r²SCAN run on tetragonal Hf₂Ni₉Zn intermetallic (P4/mmm, tetragonal) finished: magnetisation = 0.10 T, spin polarisation at Fermi level = -68 %
r²SCAN run on orthorhombic TiFeSi₂ (titanium iron silicide) (Pbam, orthorhombic) finished: elastic constant (C11) = 308 GPa, elastic constant (C12) = 79.5 GPa, elastic constant (C13) = 69.1 GPa, elastic constant (C22) = 336 GPa, elastic constant (C23) = 104 GPa, elastic constant (C33) = 350 GPa
PBEsol run on tetragonal ScZrAu₆ intermetallic (P4/mmm, tetragonal) finished: volume = 18.0 Å³ per atom
r²SCAN run on monoclinic MgV₆S₁₂ (magnesium vanadium sulfide) (P2₁/m, monoclinic) finished: formation energy = -1.13 eV per atom
r²SCAN run on orthorhombic Cs₂HgSn₃S₈ (cesium mercury tin sulfide) (P2₁2₁2₁, orthorhombic) finished: r2SCAN gap without the coupling = 2.02 eV [measured: band gap = 2.72 eV (orthorhombic)]
r²SCAN run on FeAl (P4/mmm), at 300 K finished: median free path (heat carriers) = 11 nm, median speed (heat carriers) = 4.1 km/s, median lifetime (heat carriers) = 2.5 ps
r²SCAN run on TiPt2Zn (Pmmn) finished: electrons per atom (filled shells, Ti 3d) = 2.9, band centre from the Fermi level (filled shells, Ti 3d) = -2.73 eV, electrons per atom (filled shells, Pt 5d) = 9.0, band centre from the Fermi level (filled shells, Pt 5d) = -4.01 eV, electrons per atom (filled shells, Zn 3d) = 10, band centre from the Fermi level (filled shells, Zn 3d) = -7.72 eV
r2SCAN+rVV10 run on monoclinic RbMgSbSe₃ (P2₁/m, monoclinic), 121Sb Mössbauer resonance finished: isomer shift against InSb (Sb) = -7.28 mm/s, quadrupole coupling (Sb) = 6.12 mm/s, field gradient Vzz (Sb) = -14.0 ×10²¹ V/m², field gradient's asymmetry (Sb) = 0.03
r²SCAN run on monoclinic germanium(IV) oxide (C2/c, monoclinic) finished: formation energy = -1.70 eV per atom [measured: GeO2 (P3221): formation enthalpy = -554.6 kJ/mol (powder, 298 K, fluorine combustion calorimetry)]
r²SCAN run on ScNb5C3 (C2/m) finished: unscreened plasma energy of free electrons = 2.87 eV, least unscreened plasma energy over polarisations = 2.27 eV, lowest plasmon = 20.66 eV, sunlight absorbed by an opaque piece = 45 %, daylight through a 10 nm film = 23 %, width of hyperbolic range = 0.00 eV
r2SCAN+rVV10 run on tetragonal Ca₄PbPo₅ (I4/mmm, tetragonal) finished: mean Bader charge (Ca) = 1.46 e, mean Bader charge (Pb) = 0.65 e, mean Bader charge (Po) = -1.29 e
r²SCAN run on monoclinic FeIr₂ intermetallic (C2/m, monoclinic) finished: field gradient Vzz (Fe) = -0.92 ×10²¹ V/m²
r²SCAN run on orthorhombic Y₃RhO (yttrium rhodium oxide) (Pnma, orthorhombic) finished: volume = 20.4 Å³ per atom
PBEsol+DMFT at 600 K with a fixed double counting, paramagnetic run on HfNi4As2 (P42/mnm) finished: paramagnet's gap by DMFT = 0.0 eV, mass enhancement by DMFT = 1.37, electronic heat capacity coefficient γ by DMFT, per formula unit = 20.6 mJ/(mol K²), largest instantaneous local moment along one axis by DMFT = 0.99 μB, paramagnet's largest lasting local moment along one axis by DMFT = 0.08 μB
PBEsol run on orthorhombic RuIr₂ intermetallic (Cmcm, orthorhombic), cell parameters taken from RuCu₂ finished: resistivity at 300 K = 5.4 μΩ cm
BEEF-vdW run on rock-salt europium sulphide finished: bulk modulus = 46 GPa [measured: bulk modulus = 61.5 GPa (NaCl-type (B1), X-ray diffraction under pressure)]
r2SCAN+rVV10 run on chalcopyrite silver indium ditelluride finished: bulk modulus = 45 GPa [measured: bulk modulus = 29.6 GPa (chalcopyrite)]
rev-vdW-DF2 run on triclinic CuC₄NH₃I (P1̄, triclinic), two-dimensional crystal, layer number N = 1 finished: cleavage energy = 0.25 J/m²
r2SCAN+U run on NiMnO2F2 (P2/c) finished: energy above hull = 42 meV/atom, density = 5.03 g/cm³
r²SCAN run on tetragonal Zr₂Co₂Zn intermetallic (P4/mbm, tetragonal) finished: net magnetic moment = 0.00 μB per atom
r²SCAN run on hexagonal CeIr intermetallic (P6₃/mmc, hexagonal) finished: lowest optical phonon at the zone centre (negative if imaginary) = 93.04 cm⁻¹
r2SCAN+rVV10 with HSE06 band edges run on P63/mmc SrCuAs(0001) on Pnma BiF3(100) finished: valence offset (film less substrate) = 4.19 eV
PBEsol run on NaAlSe2 (I-42d) finished: elastic constant C44 = 17.03 GPa
r²SCAN run on monoclinic iridium dinitride (P2₁/c, monoclinic), ε_biax = -2.4% in the (010) plane finished: lowest optical phonon at the zone centre (negative if imaginary) = 183.6 cm⁻¹